- ZnBeSe₂ (I4̄2d, tetragonal): r²SCAN calculated band-gap energy 3.1 eV
- CrAm2O4 (I4/mmm): r2SCAN+U V_zz at the Cr nucleus 2.26 ×10²¹ V/m², asymmetry parameter η of the Cr EFG tensor 0.03, absolute value of eQV_zz/h at the chromium nucleus 8.19 MHz, highest zero-field quadrupole resonance frequency of the Cr nuclei 4.10 MHz
- terbium sesquisulfide (Pnma, orthorhombic), P dopant on a S site, 4c site (0.12, 0.25, 0.94): DD-RSH-CAM (remark: 4f levels left out) (+1/-1) charge transition level above the VBM 1.34 eV, (+1/-1) charge transition level below the CBM 0.15 eV
- Ni₂NbSn (P6₃/mmc, hexagonal): r²SCAN tin 5p occupation number per atom 3.1, mean energy of the filled tin 5p states measured from the Fermi level -3.90 eV
- Li₂Cr(CO₃)(PO₄) (P2₁, monoclinic): r2SCAN+U (remark: without LO-TO splitting) top zone-centre optical mode 1650 cm^-1
- CuSO4 (Pnma): HSE06+D3 enthalpy of formation -1.2 eV per atom; vs lab value: formation enthalpy = -184.36 kcal/mol (chalcocyanite)
- denningite-type CuMnTe₄O₁₀: r2SCAN+U B/G 1.85, longitudinal sound velocity v_L 4.20 km/s, shear-wave speed c_s 2.35 km/s, average elastic wave velocity v_m 2.62 km/s, T_D 313 K, minimum phonon thermal conductivity 0.80 W/(m K)
- Sr₂AuGa₃Al₄ (P4̄m2, tetragonal): r²SCAN Fermi-level DOS projected onto Sr 4d orbitals (per eV per Sr atom) 0.27, Fermi-level DOS projected onto Au 5d orbitals (per eV per Au atom) 0.090, Fermi-level DOS projected onto Ga 4s orbitals (per eV per Ga atom) 0.017, Fermi-level DOS projected onto Ga 4p orbitals (per eV per Ga atom) 0.22, Fermi-level DOS projected onto Al 3p orbitals (per eV per Al atom) 0.21
- Y₃GaO₆ (Cmc2₁, orthorhombic), +0.8% axial strain in the [100] direction: r²SCAN average volume per atom 13 Å^3/atom
- RuZnSn (I4/mmm): r²SCAN total magnetic moment per atom 0.0 μB per atom
- Pt₂B (Pnnm, orthorhombic): r²SCAN platinum 5d occupation number per atom 8.9, mean energy of the filled platinum 5d states measured from the Fermi level -3.46 eV, boron 2p occupation number per atom 2.5, mean energy of the filled boron 2p states measured from the Fermi level -5.14 eV
- Co6Sn2B (Fm-3m): r²SCAN magnitude of the Co spin magnetic moment with spin-orbit coupling 1.03 Bohr magnetons
- Eu₂Cu(SO₄)₂(OH)₄ (P2₁/c, monoclinic): HSE06 calculated minimum direct energy gap 1.46 eV
- LaNiCuSi₂ (P4/nmm, tetragonal): PBEsol N(E) within ~0.2 eV of E_F 0.390 states/eV per atom, modulus of rigidity (Hill average) 74.98 GPa, aggregate Young's modulus Y (VRH) 188.4 GPa, elastic modulus C11 234.8 GPa, elastic modulus C12 53.79 GPa, elastic modulus C13 95.24 GPa
- NbAt₂Cl₂ (Immm, orthorhombic): r2SCAN+rVV10 formation energy relative to the convex hull 0.0 meV atom⁻¹, mass per unit volume 6.21 g/cc, formation energy E_f calculated with spin–orbit coupling (SOC) -0.941 eV per atom
- germania (Ama2, orthorhombic): HSE06 calculated minimum direct energy gap 5.81 eV, calculated band gap including spin-orbit coupling 5.72 eV; vs lab value: GeO2 (rutile, P42/mnm): band gap = 4.6 eV, band gap = 4.68 eV (10 K, optical absorption)
- C10H17NO5S (C2): r2SCAN+rVV10 DOS effective mass m_d* of the conduction band 4.4 m0, effective density of states for electrons at T = 300 K 2.3e+20 cm⁻³, energy distance from the lowest conduction band to the next 0.02 eV, effective mass of a hole (m*_h) 3.3 m0, density-of-states mass m_d* for holes 4.1 m0, valence band effective density of states N_v at 300 K 2.1e+20 cm⁻³
- Ti₃WGa₂ (P4/mmm, tetragonal): r²SCAN unscreened intraband plasma energy 2.83 eV, minimum Drude plasma frequency over polarization directions 1.80 eV, lowest-energy plasmon 18.97 eV, total solar absorptance of an opaque surface 45 %, daylight transmittance of a 10 nm film 17 %, spectral extent of optical hyperbolicity 0.00 eV
- Ru4Ir5 (I4/mmm): r²SCAN enthalpy of formation 0.0 eV per atom
- ThP₂S₆ (P4₂/m, tetragonal): r2SCAN+rVV10 formation energy relative to the convex hull 0.0 meV atom⁻¹, crystal binding energy relative to isolated atoms 4.53 eV per atom, mass per unit volume 3.43 g/cc, formation energy E_f calculated with spin–orbit coupling (SOC) -0.988 eV per atom
- HoAl₃ (R3̄m, rhombohedral): r²SCAN lowest antisite pair formation energy 3.42 eV
- Fe5Pt3 (I4/mmm): BLYP N(E) within ~0.2 eV of E_F 0.936 states/eV per atom, spin polarisation of the electronic states near the Fermi level -63.13 %, largest atomic spin magnetic moment 2.758 Bohr magnetons
- Y₂AuZn₅ (Cmcm, orthorhombic): r²SCAN DOS at E_F with SOC 0.48 per eV per atom
- crystalline Ta₃HfC₄ on hafnium oxide: r2SCAN with HSE06 band edges (remark: a learned potential made the glass; doubtful) Schottky barrier to the valence band 4.029 eV
- MgF2 (Pbcn), electrons: HSE06 + spin-orbit coupling absolute Seebeck coefficient S(T = 300 K) at doping level N = 1e+18 cm⁻³ -412 μV/K, absolute Seebeck coefficient S(T = 300 K) at doping level N = 1e+19 cm⁻³ -220 μV/K, absolute Seebeck coefficient S(T = 300 K) at doping level N = 1e+20 cm⁻³ -72 μV/K
- iron monoaluminide (P4/mmm, tetragonal), (1 1 0)-oriented surface: RPBE (remark: on (110), C next to Al, H to Fe) RPBE dissociative adsorption energy of CH₄ (adjacent fragments) 0.76 eV
- 71SiO₂-29MgO glass (mol%): r2SCAN+rVV10 (remark: a learned potential made the glass) harmonic specific heat at 100 K 0.273 J/g·K, harmonic specific heat at 150 K 0.437 J/g·K, harmonic specific heat at 200 K 0.573 J/g·K, harmonic specific heat at 250 K 0.683 J/g·K, harmonic specific heat at 300 K 0.774 J/g·K, harmonic specific heat at 400 K 0.909 J/g·K
- HfTaSe4 (P2/m): r2SCAN+rVV10 hafnium 5d occupation number per atom 2.8, tantalum 5d occupation number per atom 3.7, selenium 4p occupation number per atom 4.4, mean energy of the filled selenium 4p states measured from the Fermi level -3.57 eV
- Hg₃SiS₂F₆ (P3̄m1, trigonal): r2SCAN+rVV10 asymmetry parameter η of the Si EFG tensor 0.00, V_zz at the S nucleus -5.79 ×10²¹ V/m², asymmetry parameter η of the S EFG tensor 0.00, absolute value of eQV_zz/h at the sulfur nucleus 9.71 MHz, highest zero-field quadrupole resonance frequency of the S nuclei 4.86 MHz
- CuIn5 (I4/mcm), Fe substituting for Cu, 1 in 4: r²SCAN (remark: doubtful) N(E) within ~0.4 eV of E_F 0.347 states/eV per atom
- Ba₂MgAu₆Al (R3̄m, rhombohedral): r²SCAN bulk modulus B 62 GPa
- K₂HgSiS₂Se₂ (C2, monoclinic): PBEsol transverse elastic wave velocity in the polycrystal 1.811 km/s, Θ_D (elastic) 205.2 K